Calculated properties

1. MgMn$_2$P$_2$O$_8$F$_2$ [No. 2]: HSE06 hybrid DFT theoretical E$_{gap}$ 3.32 eV
2. I41/amd ScPO4(110) on P42/mnm SnO2(101): r²SCAN+rVV10 with HSE06 band edges valence-band edge of the film above that of the substrate -0.686 eV, conduction-band edge of the film above that of the substrate 3.17 eV
3. Zn$_7$IrCa$_2$ [No. 115]: r2SCAN meta-GGA interband ε$_2$ at 0.5 eV 93, interband ε$_2$ at 0.75 eV 71, interband ε$_2$ at 1 eV 54, interband ε$_2$ at 1.25 eV 30, interband ε$_2$ at 1.5 eV 20, interband ε$_2$ at 2 eV 12
4. SnNiCl$_6$ [No. 163], temperature: 300: Boltzmann equation in PET-OMat, on a structure that the potential relaxed and DFT didn't average fractional linewidth Γ/ω at T = 300 K from the phonon BTE with an ML potential 2.36 %, coherence fraction κ$_C$/κ$_L$ at 300 K (MLIP, BTE) 2.96 %, relative contribution of four-phonon processes to the scattering of heat-carrying modes at 300 K, from the Boltzmann transport equation with a machine-learned potential 6.6 %, thermal-conductivity-weighted median phonon mean free path at 300 K from the BTE with a machine-learning interatomic potential 43.0 nm
5. Sc$_2$Te$_3$ [No. 70], I-for-Te substitution ($\mathrm{I_{Te}}$), site multiplicity 32, Wyckoff letter h, frac. coords 0.12 0.37 0.54: HSE06 hybrid DFT E(+/0) - E$_{VBM}$ 0.61 eV, E$_{CBM}$ - E(+/0) 0.00 eV
6. Ga$_3$Li$_3$As$_4$O$_{12}$ [No. 18]: r2SCAN meta-GGA modulus of rigidity 20 GPa, Young's modulus 54 GPa
7. VMnCuO$_4$ [No. 63], (010) slab, outermost layer a half layer of O, subsurface Cu, V, 2 O, 2 Mn, 2 O, V, Cu and 4 O: r²SCAN+U directionally averaged tensile surface stress 1.9 N/m
8. CuMg(OH)$_{3}$ [P2$_{1}$2$_{1}$2$_{1}$]: r²SCAN+U+rVV10 compression modulus 48 GPa
9. Fe3Si [Fm-3m], (111) surface, ending in half a plane of Fe over Si: r2SCAN meta-GGA WF 4.17 eV
10. InZnAgTe$_3$ [No. 8]: r²SCAN+SOC (remark: The undoped crystal's own electrons and holes change the coefficient by 10 μV/K or more up to 10¹⁸ per cm³ at 600 K and up to 10¹⁹ at 900 K, and the second set's often at heavier doping and lower temperature too. Those values hang on the gap, and on giving electrons and holes the same relaxation time. r2SCAN usually makes a gap too narrow. HSE06 gives these bands a gap of 0.87 eV) Seebeck coefficient along the most conductive principal axis at 300 K without doping -155 μV/K, Seebeck coefficient along the most conductive principal axis at 600 K without doping -79 μV/K, Seebeck coefficient along the most conductive principal axis at 900 K without doping -48 μV/K, intrinsic S at T = 300 K along the principal axis with the second-largest σ -644 μV/K, intrinsic S at T = 600 K along the principal axis with the second-largest σ -342 μV/K, intrinsic S at T = 900 K along the principal axis with the second-largest σ -245 μV/K
11. CaYNi2 [Amm2]: r2SCAN meta-GGA plasma energy 3.43 eV, Fermi velocity v$_F$ (rms) 3.96 ×10⁵ m/s, ρλ 18.1 ×10⁻¹⁶ Ω m², minimum plasma energy ħω_p 2.28 eV, maximum plasma energy ħω_p 4.25 eV, ρλ product along the best axis 11.0 ×10⁻¹⁶ Ω m²
12. CuPd$_6$Nb [No. 123]: r2SCAN meta-GGA (remark: metallic, and in good metals electrons carry most of the heat) ratio of bulk modulus to shear modulus 2.84, speed of sound (longitudinal) 5.04 km s⁻¹, shear-wave speed c$_s$ 2.47 km s⁻¹, mean sound velocity v$_m$ 2.77 km s⁻¹, θ$_{Debye}$ 336 K, minimal lattice thermal conductivity (k$_{min}$) 0.92 W/m·K
13. HgCu$_2$SiS$_4$ [No. 121]: r2SCAN meta-GGA compression modulus 81 GPa
14. SrAu2Zn3 [C2/m]: r2SCAN meta-GGA Fermi-level DOS including spin-orbit effects 0.31 per eV per atom
15. CrLi$_2$O$_4$ [No. 148]: r2SCAN meta-GGA average atomic basin volume of lithium from Bader analysis 3.1 Å3, average atomic basin volume of chromium from Bader analysis 7.1 Å3, average atomic basin volume of oxygen from Bader analysis 17.7 Å3
16. C4H9NO4Se [Pc], at 2 GPa: HSE06+D3 theoretical direct band gap 5.196 eV
17. Ga$_2$TeS$_2$ [No. 109]: r²SCAN and r²SCAN+rVV10 (remark: signs depend on the cell's orientation) 33 component of the linear electro-optic tensor r -1.50 pm/V, 13 component of the linear electro-optic tensor r 0.56 pm/V, 51 component of the linear electro-optic tensor r 0.43 pm/V
18. ordered Sn$_{0.5}$Ge$_{0.5}$O$_2$ [No. 119], pressurized to 10 GPa: r2SCAN meta-GGA volume per atom 11.5 Å^3/atom
19. NdIrGe [Pnma]: r2SCAN meta-GGA product of resistivity and electron mean free path along the least favourable axis 22.9 ×10⁻¹⁶ Ω m²
20. Sn$_2$MgO$_5$ [No. 63], Ce-for-Mg substitution ($\mathrm{Ce_{Mg}}$): r²SCAN with HSE06 band edges (remark: further charges may be stable) number of unpaired electrons in the +2 charge state 0.00, number of unpaired electrons in the +1 charge state 1
21. tetragonal HfO$_2$(001)/SrTe(100): r²SCAN+rVV10 work of separation 0.58 J/m2, minimum distance across the interface d$_{min}$ 2.52 angstrom, interface dipole barrier 0.62 eV
22. ScTa4C4 [I4/m]: DFT (PBEsol) resistivity of a square wire of width 8 nm at 300 K 15.0 μΩ cm
23. Cd$_3$GeI$_8$ [No. 166], +1% isotropic strain within the (0001) plane: HSE06 hybrid DFT theoretical E$_{gap}$ 2.51 eV
24. Ca$_{10}$P$_6$O$_{24}$Se [No. 147]: r2SCAN meta-GGA effective mass of electrons in the (001) plane 1.4 m₀, m$_e$*[001] 0.55 m₀
25. W3Mo [Cmmm]: r2SCAN meta-GGA average imaginary part of the interband relative permittivity (800–2500 nm) 20
26. TlAlF$_4$(001) contacted by ZrSiSe(001): r²SCAN+rVV10 with HSE06 band edges (remark: this method failed a lab check: a barrier's change between two metals on one substrate) n-type Schottky barrier height 3.07 eV, p-type Schottky barrier height 2.20 eV
27. WC-type NbN [No. 187], +2.25% [1-100]/[0001] shear strain: r2SCAN meta-GGA theoretical E$_{gap}$ 0.00 eV; vs measured: unstrained NbN (Fm-3m): band gap = 0 eV (a metal, no gap)
28. YHo$_2$K$_3$Se$_6$ [No. 12]: r²SCAN+rVV10 (remark: 4f levels left out) hull distance 0.0 meV/atom, calculated density 4.95 g/cm³
29. PtGe$_2$/GaN(10-10) interface: r²SCAN with HSE06 band edges (remark: this method failed its lab check) n-type Schottky barrier height 1.00 eV, p-type Schottky barrier height 2.16 eV
30. Sb2AsP [Cm]: r²SCAN+rVV10 electron effective mass m* 0.41 m₀
31. NdMg$_2$(100)/CoPt(001): r²SCAN+rVV10 work of separation 3.67 J/m2, minimum distance across the interface d$_{min}$ 2.61 angstrom, contact potential difference -2.24 eV
32. BeLa$_2$Sb$_4$ [No. 115], 121Sb Mössbauer resonance: r²SCAN+rVV10 average isomer shift relative to InSb 0.02 mm/s